{"formula": "SnHg3Se4", "sg": "I4/mmm, No. 139", "xc": "LDA", "remark": "doubtful: it includes the strain energy of another functional's geometry", "E_f [eV/atom]": -0.3}
{"formula": "Ca2FeAlO6", "sg": "P21/c", "case": "element: O", "xc": "r2SCAN+U", "surface V_O formation energy [eV]": -0.53}
{"formula": "Ru(0001) contact to ML InSe", "xc": "r2SCAN+rVV10", "rigid work of separation [J m⁻²]": 1.21, "interlayer spacing at the contact [Å]": 2.33, "WF of the contact [eV]": 5.21}
{"formula": "K(H2SO4)(HSO4)", "sg": "P2_1/c, No. 14", "xc": "r²SCAN", "distance to the convex hull [meV/atom]": 0.0, "cohesive energy [eV/atom]": 4.05, "volumetric mass density [g/cm³]": 2.22}
{"formula": "CsBeSbTe3", "sg": "P2_1/m, No. 11", "xc": "r2SCAN+rVV10", "average partial charge on cesium by Bader partitioning [e]": 0.77, "average partial charge on beryllium by Bader partitioning [e]": 1.53, "average partial charge on antimony by Bader partitioning [e]": 0.72, "average partial charge on tellurium by Bader partitioning [e]": -1.01}
{"formula": "Ni(111)/LaAlO3(10−10) interface", "xc": "r2SCAN+rVV10", "remark": "this method failed a lab check: a work of adhesion's change between two substrates", "ideal work of separation [J m⁻²]": 1.29, "work of adhesion (capped at twice the metal surface energy) [J m⁻²]": 1.29, "contact angle [deg]": 118}
{"formula": "Hf2PtSe4Te2", "sg": "P3m1, No. 156", "xc": "rev-vdW-DF2", "remark": "without LO-TO splitting", "highest-frequency Γ mode without LO–TO splitting [cm-1]": 216}
{"formula": "Sc4PtGe3", "sg": "Pmm2, No. 25", "xc": "r²SCAN", "L* value": 74, "redness (a*)": 4, "CIELAB b* (+ yellow, − blue)": 5, "C*": 6}
{"formula": "Mg2FeO4", "sg": "Cmmm, No. 65", "case": "120° magnetic spiral", "xc": "GGA-PBEsol", "computed energy band gap [eV]": 0.0}
{"formula": "La3YGa4", "sg": "P4/mmm, No. 123", "xc": "r²SCAN", "V_zz at the Y nucleus [×10²¹ V/m²]": 2.82, "yttrium electric field gradient (EFG) asymmetry parameter": 0.00}
{"formula": "Cd3BeS4", "sg": "P-43m", "xc": "r²SCAN", "remark": "signs depend on the cell's orientation", "second-harmonic generation coefficient d14 [pm/V]": 10.6}
{"formula": "KNiRhCl6", "sg": "P-31c, No. 163", "xc": "rMGGAC", "maximum site-projected spin moment [μB]": 1.656}
{"formula": "SrIn2Se4", "sg": "Fddd, No. 70", "case": "(001) slab, terminated by a half layer of Se, with 2 Sr, 2 Se, In, In, 4 Se, In, In, 2 Se, 2 Sr, 2 Se and In beneath, from the bulk band edges", "xc": "HSE", "valence band maximum below the vacuum level [eV]": 5.7}
{"formula": "amorphous Si–B–O–N (25.4 at.% Si, 11.4 at.% B, 53.7 at.% O and 9.5 at.% N)", "xc": "r2SCAN with HSE06's shift", "remark": "a learned potential made the glass", "computed Tauc band gap [eV]": 5.74, "refractive index n at λ = 633 nm": 1.498}
{"formula": "Eu3O4Br", "sg": "Cmcm, No. 63", "xc": "r²SCAN", "E_f [eV/atom]": -3.0, "experiment": "formation enthalpy = -2500 kJ/mol, or -3.24 eV per atom (at 298 K, from vapour pressures by Knudsen effusion)"}
{"formula": "Cr3Pd", "sg": "Pm-3n, No. 223", "xc": "GGA-PBEsol", "average volume per atom [Å³ per atom]": 12}
{"formula": "La4Ga2O9", "sg": "P2_1/c, No. 14", "xc": "r2SCAN+rVV10", "G [GPa]": 49, "elastic modulus [GPa]": 129}
{"formula": "strontium calcium orthosilicate (SrCaSiO4)", "sg": "P2_1/m, No. 11", "xc": "r2SCAN shifted to the HSE06 gap", "direct absorption onset at α = 1 μm⁻¹ [eV]": 6.46, "computed excess of the optical onset over the energy gap [eV]": 0.13, "direct absorption onset at α = 10 μm⁻¹ [eV]": 7.60, "α_dir(589 nm) [per μm]": 0.00, "ideal solar conversion efficiency of a 0.5 micron thick PV cell without phonon-assisted absorption [%]": 0.0}
{"formula": "Ni3Pt", "sg": "I4/mmm, No. 139", "xc": "r²SCAN", "E_f [eV/atom]": -0.1}
{"formula": "ScAgGaSn", "sg": "Pmmm", "xc": "r²SCAN", "N(E_F) with SOC [per eV per atom]": 0.33}
{"formula": "BaWC2", "sg": "Pbca, No. 61", "xc": "r2SCAN+rVV10", "average volume per atom [Å³ per atom]": 19}
{"formula": "YMg3Cu2", "sg": "P6_3/mmc, No. 194", "xc": "r²SCAN", "L* value": 80, "redness (a*)": 10, "CIELAB b* (+ yellow, − blue)": -7, "C*": 12}
{"formula": "Tl2Ga2S3Te", "sg": "Pm, No. 6", "xc": "HSE", "computed energy band gap [eV]": 0.7}
{"formula": "RbAg3Ca4F12", "sg": "Im-3, No. 204", "xc": "r²SCAN", "average partial charge on rubidium by Bader partitioning [e]": 0.90, "average partial charge on silver by Bader partitioning [e]": 0.76, "average partial charge on calcium by Bader partitioning [e]": 1.67, "average partial charge on fluorine by Bader partitioning [e]": -0.82}
{"formula": "Sr2Zn3O5", "sg": "Immm, No. 71", "case": "(010) slab, 8.4 Å thick film", "xc": "HSE12s", "computed energy band gap [eV]": 3.1}
{"formula": "V2MoO8", "sg": "C2/m", "xc": "r²SCAN", "average volume per atom [Å³ per atom]": 12, "experiment": "V2MoO8 (Cmm2): volume = 13.18 Å³/atom (diffraction)"}
{"formula": "marcasite-type ruthenium diphosphide", "case": "single point on the r2SCAN geometry", "xc": "PBE0", "computed minimum direct energy gap [eV]": 2.47}
{"formula": "Y4Au3Sn", "sg": "Pmm2, No. 25", "case": "119Sn Mössbauer effect", "xc": "r²SCAN", "isomer shift (IS) at the Sn site relative to CaSnO3 or SnO2 [mm/s]": 1.84, "Mössbauer quadrupole splitting of tin [mm/s]": 0.06, "V_zz at the Sn nucleus [×10²¹ V/m²]": -0.74, "tin electric field gradient (EFG) asymmetry parameter": 0.56}
{"formula": "C16H13ClOS", "sg": "Cc, No. 9", "xc": "r2SCAN+rVV10", "V_zz at the O nucleus [×10²¹ V/m²]": -17.2, "oxygen electric field gradient (EFG) asymmetry parameter": 0.13, "O quadrupolar coupling constant C_Q (absolute value) [MHz]": 10.7, "highest O NQR frequency [MHz]": 3.19, "V_zz at the S nucleus [×10²¹ V/m²]": -22.0, "sulfur electric field gradient (EFG) asymmetry parameter": 0.81}
{"formula": "cubic trihafnium tetranitride", "sg": "I-43d, No. 220", "xc": "r²SCAN", "average partial charge on hafnium by Bader partitioning [e]": 2.37, "average partial charge on nitrogen by Bader partitioning [e]": -1.78}
{"formula": "rock-salt mercury(II) telluride", "xc": "r2SCAN+rVV10", "L* value": 82, "redness (a*)": -1, "CIELAB b* (+ yellow, − blue)": -8, "C*": 8}
{"formula": "NaBa2AgO4", "sg": "P4/mmm", "xc": "r²SCAN", "square root of the per-axis mean-square displacement (MSD) of Na at 0 K [Å]": 0.063, "square root of the per-axis mean-square displacement (MSD) of Ag at 0 K [Å]": 0.034, "square root of the per-axis mean-square displacement (MSD) of Ba at 0 K [Å]": 0.037, "square root of the per-axis mean-square displacement (MSD) of O at 0 K [Å]": 0.062}